Simulation summary

Task: estimate the DFT-HSE06 result for Ag2AuSbSe4 in I-4, #82.
Answer: theoretical electronic band gap 0.00 eV

Q: What does DFT-HSE06 give for ordered Hf0.5Ti0.5ZrO in P1, #1 (6 GPa)?
A: The theoretical electronic band gap is 0.00 eV.

Q: What does DFT-PBEsol give for TiSe in P6_3/mmc, #194?
A: The theoretical electronic band gap is 0.00 eV.

Task: estimate the vdW-DF3-opt2 result for Cu2CdGeSe3Te in Cm (+1% uniaxial strain along [010]).
Answer: theoretical electronic band gap 0.00 eV

Q: What does r2SCAN+rVV10 give for ordered Bi2Te2.5Se0.5 in R-3m, #166?
A: The theoretical electronic band gap is 0.54 eV.

Task: estimate the DFT-r2SCAN result for Y2Pt6Si in R-3m.
Answer: theoretical electronic band gap 0.00 eV

Q: What does MS-B86bl give for TaW5As6 in Amm2?
A: The theoretical electronic band gap is 0.00 eV.

Task: estimate the GW (G₀W₀@PBE) result for HfSn2S5Se in Cm, #8 (uniaxially strained by -4.5% along [001], zero transverse strain).
Answer: theoretical electronic band gap 1.43 eV

Task: estimate the HSE06+D3(BJ) result for Sn3Se4Te2 in P3m1 (on the lattice of Mo3Se4Te2).
Answer: theoretical electronic band gap 0.00 eV

Task: estimate the vdW-DF-cx result for B3AlAsSb3 in R3m.
Answer: theoretical electronic band gap 0.00 eV

Q: What does DFT-HSE06 give for La2CdB10O19 in C2, #5?
A: The theoretical electronic band gap is 6.66 eV.

Q: What does WC give for MnCu5Sb in P4/mmm, #123?
A: The theoretical electronic band gap is 0.00 eV.

Q: What does DFT (LDA) give for KInGe in P-6m2, #187?
A: The theoretical electronic band gap is 0.00 eV.

Task: estimate the DFT-HSE06 result for Cs2MnV2O6Br2 in Cmm2.
Answer: theoretical electronic band gap 3.16 eV

Q: What does DFT (LDA) give for K2CaBr4 in I4/mmm, #139?
A: The theoretical electronic band gap is 3.59 eV.

Q: What does DFT-HSE06 give for Sn3Se4TeS in Cm, #8 (in the Pt3Se4TeS lattice)?
A: The theoretical electronic band gap is 0.00 eV.

Q: What does DD-RSH-CAM with spin-orbit coupling give for scheelite-type CaSeO4?
A: The theoretical electronic band gap is 8.37 eV.

Task: estimate the DFT-HSE06 result for ordered ZnSe0.25S0.75 in P-43m, #215.
Answer: theoretical electronic band gap 3.08 eV

Q: What does v2-sregTM give for the Co2ZnGe (1 1 0) surface in P4/mmm, #123 (8.0 Å thick film)?
A: The theoretical electronic band gap is 0.00 eV.

Task: estimate the GW (G₀W₀@r2SCAN) result for γ-TeO2 in P2_12_12_1, #19.
Answer: theoretical electronic band gap 4.81 eV
Measurements on TeO2 (P41212) find an optical gap of 3.69 eV (from a Tauc plot for an indirect gap, at room temperature, by diffuse reflectance, on a powder).

Task: estimate the vdW-DF-cx result for PtAg in R-3m, #166 (7.5 GPa).
Answer: theoretical electronic band gap 0.00 eV

Task: estimate the DFT-HSE06 result for LiCrW2O8 in C2/c, #15.
Answer: theoretical electronic band gap 3.80 eV

Task: estimate the DFT-HSE06 result for a disordered solid solution of ZnAl0.5V1.5O4 in I4_1/a, #88.
Answer: theoretical electronic band gap 2.81 eV

Q: What does DFT-HSE06 give for Ag2SO3 in P2_1/c, #14?
A: The theoretical electronic band gap is 3.51 eV.
Measurements on it find an optical gap of 3.31 eV (powder, UV-vis diffuse reflectance).

Task: estimate the QSGW with the vertex result for Mg2Si in Fm-3m, #225 (geometry: r2SCAN).
Answer: theoretical electronic band gap 0.76 eV
Measurements on it find a band gap of 0.8 eV (approximate value).

Q: What does DFT-HSE06 give for Mg3FeCr8O16 in P1, #1?
A: The theoretical electronic band gap is 3.24 eV.

Q: What does HSE12s give for LaYNi4Ga2 in P-6m2, #187?
A: The theoretical electronic band gap is 0.00 eV.

Q: What does DFT-r2SCAN give for BeCdO2 in I-42d (-2% uniaxial strain along [100])?
A: The theoretical electronic band gap is 1.87 eV.

Task: estimate the HSE06+D3(BJ) result for C18H14O2S2 in P-1.
Answer: theoretical electronic band gap 1.50 eV

Task: estimate the DFT-HSE06 result for beta-HgO2.
Answer: theoretical electronic band gap 1.95 eV

Q: What does DFT-HSE06 give for Cu2SbBr6 in C2/m?
A: The theoretical electronic band gap is 0.00 eV.

Q: What does DD-r2SCANH give for C6H6N2O5 in P2_1/c, #14?
A: The theoretical electronic band gap is 6.43 eV.